When CB electrons in CoPdP (space group P4/nmm) is calculated with HSE06+SOC, the Seebeck coefficient S at T = 600 K and doping concentration 1e+18 cm⁻³ is -17 μV K⁻¹, the Seebeck coefficient S at T = 600 K and doping concentration 1e+19 cm⁻³ is -17 μV K⁻¹, the Seebeck coefficient S at T = 600 K and doping concentration 1e+20 cm⁻³ is -18 μV K⁻¹ and the Seebeck coefficient S at T = 600 K and doping concentration 1e+21 cm⁻³ is -23 μV K⁻¹.

We ran r2SCAN meta-GGA on NbRh₃ (space group Pm-3m) (non-spin-polarized) and found that its average volume per atom is 14 Å3/atom. Experiment gives NbRh3 (Pm-3m) a volume of 14.43 Å³/atom (diffraction).

When ZrSe₃ (space group P2₁/m) (carriers: electrons) is calculated with HSE06 with spin-orbit coupling where it matters, at 300 K, the n-type DOS effective mass md* at the HSE06 level is 1.43 m_e.

When LiZnTiRuO₆ (space group R3) is calculated with r2SCAN+U, the bulk elastic modulus is 173 GPa.

When MnCoGa₂ (space group P4/mmm) is calculated with r2SCAN meta-GGA, the interband imaginary permittivity ε″ at 3 eV is 13 and the interband imaginary permittivity ε″ at 5 eV is 10.

We ran r2SCAN+rVV10 on P4/mmm K2PdCl4(001) on Fm-3m K2PtCl6(100) and found that its work of separation per unit area is 0.63 J m-2, its shortest distance across the interface is 3.24 Å and its interface dipole barrier is -0.78 eV.

When Cs₂PdF₃Cl (space group Amm2) is calculated with mBEEF, the formation energy is -2.3 eV per atom.

When ε-Ag₃Sn (space group Pmmn) (under uniaxial strain of +0.75% in the [010] direction) is calculated with PET-MAD-S 1.6 (machine-learned potential), the minimum optical phonon frequency ω_min at the Γ point (imaginary modes negative) is 57.21 1/cm.

We ran r2SCAN+U on Ba2Ti13O22 (space group P21) and found that its convex hull distance ΔE_hull is 0.0 meV/atom and its mass density is 4.85 g/cc.

When BaTa₂F₆ (space group P-31m) is calculated with r2SCAN meta-GGA, the mass density is 7.581 g/cc, the average nearest-neighbor distance is 2.240 Å, the lattice parameter a is 4.744 Å, the unit-cell edge length c is 6.891 Å and the mean Ta-site bond distance (CN = 6) is 2.199 Å.

We ran HSE06 hybrid DFT on Mn₄(C₂O₄)(PO₄)₂·2H₂O (space group P2₁/c) and found that its theoretical band gap is 3.7 eV.

We ran HSE06 hybrid DFT on RbPbRhCl₆ (space group P312) and found that its theoretical band gap is 2.9 eV.